Computed values

With DFT (PBEsol), we obtain for Ba2LaO6Ru (R-3) (+3% strain applied along the [0001] axis) a maximum local spin moment of 1.500 Bohr magnetons, an E_strain of 3.605 meV atom⁻¹ and a uniaxial stress σ (positive in tension) of 2.293 GPa. Experimentally, unstrained Ba2LaO6Ru (P-1) has an ordered moment of 1.96 μB (powder, for Ru, neutron diffraction). Calculations on BaFeO6RuSr (F-43m) ((1+1) SL) with LAK (remark: not the ground state) yield a maximum local spin moment of 4.092 Bohr magnetons. Calculations on CsF6Os (R-3) (-1.5% strain applied along the [1-100] axis) with r2SCAN meta-GGA yield a maximum local spin moment of 1.674 Bohr magnetons, an E_strain of 0.356 meV atom⁻¹ and a uniaxial stress σ (positive in tension) of -0.456 GPa. With DFT-LDA, we obtain for Cl2Cu3H6NiO6 (R-3m) a maximum local spin moment of 1.335 Bohr magnetons. With WC, we obtain for AlCr (Fd-3m) (biaxially strained by +3% in the (110) plane) a maximum local spin moment of 1.444 Bohr magnetons. With HISS, we obtain for BiCrSe2 (R-3m) a maximum local spin moment of 3.133 Bohr magnetons. Calculations on Ga2NiS4 (C2/m) with optB88-vdW+U yield a maximum local spin moment of 1.586 Bohr magnetons. Calculations on CsI6MnRb (F-43m) with r2SCAN+rVV10 yield a maximum local spin moment of 3.682 Bohr magnetons.